Calculations on PdIr4Hf5 in P4/mmm, no. 123 with optPBE-vdW yield a volume per atom of 18 Å3/atom.
Calculations on RuWV4 in P4/mmm, no. 123 with TPSS yield a volume per atom of 14 Å3/atom.
With r²SCAN+U, we obtain for Ni2GaO2(BO3) in Pbam a volume per atom of 9 Å3/atom. When Ni2GaO2(BO3) (Pbam) is measured, the volume is 9.27 Å³/atom (diffraction).
With HISS, we obtain for Cu2AgSc2 in I4/mmm, no. 139 a volume per atom of 17 Å3/atom.
Calculations on CuYPO in P4/nmm, no. 129 with DFT-r2SCAN yield a volume per atom of 15 Å3/atom.
Calculations on In2NiSb3 in C2/c, no. 15 with DFT-r2SCAN yield a volume per atom of 25 Å3/atom.
With r²SCAN+U, we obtain for Mn2Ge2O7 in C2/m a volume per atom of 12 Å3/atom.
Calculations on NpPdCdO6 in P-31c, no. 163 with DFT-r2SCAN yield a volume per atom of 13 Å3/atom.
Calculations on WTiMoS6 in P3m1 with r²SCAN+rVV10 yield a volume per atom of 18 Å3/atom.
With r²SCAN+rVV10, we obtain for Al2Si2TeSe in P2/m a volume per atom of 25 Å3/atom.
Calculations on InAu2AgMg2Y3 in Amm2, no. 38 with DFT-r2SCAN yield a volume per atom of 23 Å3/atom.
With r²SCAN+rVV10, we obtain for AlSeI in Pnma, no. 62 a volume per atom of 31 Å3/atom.
Calculations on Mg3CdO4 in R3m, no. 160 with DFT-PBEsol yield a volume per atom of 13 Å3/atom.
With DFT (LDA), we obtain for HgTe in P42/mnm, no. 136 (+1.5% (001) biaxial strain) a volume per atom of 36 Å3/atom. Experiment gives unstrained HgTe (F-43m) a volume of 33.70 Å³/atom (diffraction).
With PET-OMAD-S (machine-learned potential), we obtain for B5Al2As3Sb4 in R3m, no. 160 a volume per atom of 18 Å3/atom.
With DFT-r2SCAN, we obtain for ilmenite-type NbLiO3 a volume per atom of 11 Å3/atom. When it is measured, the volume is 11.26 Å³/atom (diffraction).
With DFT-r2SCAN, we obtain for P-AlTi3C (ε_[110] = +0.75%, uniaxial) a volume per atom of 15 Å3/atom.
Calculations on PdCo2Y5 in I4/mcm, no. 140 with DFT-r2SCAN yield a volume per atom of 24 Å3/atom.
With DFT-r2SCAN, we obtain for Nb7Al in Pm-3 (no spin) a volume per atom of 18 Å3/atom.
With SCAN+rVV10, we obtain for HfSe2 in R-3m (-1.5% biaxial strain in the (0001) plane) a volume per atom of 25 Å3/atom.
Calculations on Rh2NiCaC in P4/mmm, no. 123 with DFT-r2SCAN yield a volume per atom of 13 Å3/atom.
With HISS, we obtain for SnZnNa2SeTe3 in Cm, no. 8 a volume per atom of 34 Å3/atom.
With vdW-DF3-opt2, we obtain for SnSb2Te4 in R-3m, no. 166 a volume per atom of 32 Å3/atom. When SnSb2Te4 (R-3m) is measured, the volume is 31.94 Å³/atom (diffraction).
With r²SCAN+U, we obtain for TiFeO3F in Cc, no. 9 a volume per atom of 11 Å3/atom.
With DFT-r2SCAN, we obtain for WNb5 in Cmmm, no. 65 a volume per atom of 18 Å3/atom.
Calculations on Mg4Te3Se in Pmm2 with OFR2 yield a volume per atom of 31 Å3/atom.
With DFT-PBEsol, we obtain for L12 AuPd3 a volume per atom of 15 Å3/atom.
With r²SCAN+rVV10, we obtain for AuCeKS3 in Cmcm, no. 63 a volume per atom of 25 Å3/atom.
With WC, we obtain for AuRhSr4 in Pmmn, no. 59 ((2,2) superlattice) a volume per atom of 32 Å3/atom.
With DFT-r2SCAN, we obtain for Ir2NiTa in P4/mmm, no. 123 a volume per atom of 14 Å3/atom.
With r²SCAN+rVV10, we obtain for Sb2Se2Te in R-3m, no. 166 a volume per atom of 29 Å3/atom. Measurements on Sb2Se2Te (R3m) find a volume of 28.79 Å³/atom (diffraction).
Calculations on Mo3Ta2Ti3 in Immm, no. 71 with DFT-r2SCAN yield a volume per atom of 16 Å3/atom.